Formula & Symmetry & experiment & Method & Remark & Result \\
\hline
SmZnAsO & P4/nmm & band gap = 1.9 eV (optical) & HSE06 hybrid DFT & 4f levels left out & calculated smallest valence-to-conduction band separation at the same k-point 1.77 eV; calculated band gap including spin-orbit coupling 1.66 eV \\
C44H28 & P-1 & optical gap = 1.78 eV (10 K, reflectance and transmission) & r2SCAN+rVV10 & - & calculated smallest valence-to-conduction band separation at the same k-point 1.08 eV \\